DFT results

formula, symmetry, system, measured, functional, result
AgAlP2Se6, "C2, monoclinic", -, -, r2SCAN+rVV10, maximum phonon wavenumber 482 cm^-1; average phonon frequency ⟨ω⟩ 189 cm^-1; Debye temperature θD from the average phonon frequency 363 K; largest gap in the phonon spectrum 58 cm^-1; phonon zero-point energy EZP 35.2 meV per atom; specific heat cv at 298 K 0.339 J/g·K
La3AuSnS7, "P6_3, hexagonal", -, -, r2SCAN shifted to the HSE06 gap, long-wavelength limit of the optical refractive index n∞ 2.61; electronic contribution to the dielectric constant 6.81; optical constant n at 589 nm 2.79; Δn (long-wavelength limit) 0.069; refractive-index anisotropy at 589 nm 0.080; Abbe no. 11
ScPaTiO6, P-31c, -, -, r2SCAN, effective mass of electrons 3.20 m_0
NaCrW2O8, "P2/c, monoclinic", -, -, r2SCAN+U, effective mass of electrons 2.60 m_0
Pt2NiCu3, "C2/m, monoclinic", -, -, rVV10, electronic density of states near the Fermi level (within about 0.2 eV) 0.598 states/eV per atom
SnV4Se8, "F-43m, cubic", -, -, r2SCAN, magnetic moment 0.60 Bohr magnetons per atom
La4Sb2S3, P-3m1, -, -, HSE06+D3(BJ), elastic stiffness coefficient c13 28.80 GPa; elastic stiffness coefficient c33 47.44 GPa; elastic stiffness coefficient c44 6.02 GPa; polycrystalline Poisson's ratio ν (Hill average) 0.374
NbMo2, P-3m1, "(10-10) surface, 15.5 Å film", -, LDA, computed E_gap 0.00 eV
HfZrMoAu, P4mm, -, -, HSE06, electronic density of states near the Fermi level (within about 0.2 eV) 0.584 states/eV per atom; average electron speed at the Fermi level 5.056 10⁵ m/s
Ca3CoIrO6, "C2/c, monoclinic", -, -, r2SCAN+U, electron DOS effective mass 21 m_0; effective density of states in the conduction band at room temperature 2.4e+21 cm⁻³; energy offset of the next same-spin conduction band 0.00 eV; effective mass of holes 8.6 m_0; hole density-of-states effective mass 7.1 m_0; effective density of states in the valence band at room temperature 4.7e+20 cm⁻³
TbHICl, "R3m, rhombohedral", -, -, r2SCAN+rVV10, nearest-neighbour Tb–H distance 2.24 Å; nearest-neighbour Tb–Cl distance 2.80 Å; nearest-neighbour H–I distance 3.08 Å
silver titanate, "C2/c, monoclinic", p-type conduction, -, HSE06 with spin–orbit coupling, Seebeck coefficient at room temperature and a carrier concentration of 1e+18 cm⁻³ 665 μV/K; Seebeck coefficient at room temperature and a carrier concentration of 1e+19 cm⁻³ 467 μV/K; Seebeck coefficient at room temperature and a carrier concentration of 1e+20 cm⁻³ 271 μV/K; Seebeck coefficient at room temperature and a carrier concentration of 1e+21 cm⁻³ 105 μV/K
Ca5PdO6, C2/m, -, -, r2SCAN, Néel temperature TN 6.5 K; magnetic transition temperature from mean-field theory (MFT) 13 K; θCW -10 K; energy width of the spin-wave spectrum 3.6 meV; maximum spin wave speed c_max 3.1 km s⁻¹; lowest magnon velocity 0.52 km s⁻¹
AgSnAsSe3, "P2_1/m, monoclinic", -, -, r2SCAN+rVV10, occupied As 4s band center relative to the valence band maximum -10.56 eV; As 4p orbital occupancy per atom 2.8; Se 4p orbital occupancy per atom 4.4; occupied Se 4p band center relative to the valence band maximum -2.95 eV
NaNiO2, P21/c, -, "NaNiO2 (monoclinic Jahn-Teller distorted layered structure, C2/m): ordered moment 1 μB (powder, for Ni, neutron diffraction)", PBEsol, electronic density of states near the Fermi level (within about 0.4 eV) 0.320 states/eV per atom; spin polarisation of the electronic states near the Fermi level 70.88 %; largest atomic spin magnetic moment 0.721 Bohr magnetons
Ca2CrO3(PO4), Cm, -, -, r2SCAN+U and HSE06, "ωLO,max 1130 cm^-1"
Ca3Hf6N8, "P-3m1, trigonal", -, -, PBEsol, magnetic moment 0.00 Bohr magnetons per atom
Cu2HgGeSSe3, Cm, at 2 GPa, -, PBEsol, atomic volume 21.3 Å^3/atom
SrAgInF6, P42nm, -, -, r2SCAN, ρ 4.60 g/cm3
SrMnOSe, "P2_1/m, monoclinic", -, -, r2SCAN, electron effective mass me* along the b direction 0.27 m_0; effective electron mass at 11° to the a* axis 0.33 m_0; electron effective mass at 11° from the c axis 0.55 m_0
(1 0 0)-oriented perovskite sodium antimonate surface, -, -, -, r2SCAN, γ_surf 1.42 J m-2
YbZr2F11, "Ibam, orthorhombic", -, -, r2SCAN, energy above the hull (EAH) 13 meV per atom; crystal binding energy relative to isolated atoms 5.71 eV/atom; ρ 4.68 g/cm3; SOC-corrected formation energy -4.066 eV/atom
LiCe2TiO6, "P2_1/c, monoclinic", -, -, r2SCAN+U, magnetic moment 0.00 Bohr magnetons per atom
MgO, Fm-3m, B on Mg's site next to interstitial H, -, r2SCAN, (0/2+) CTL above the VBM 2.46 eV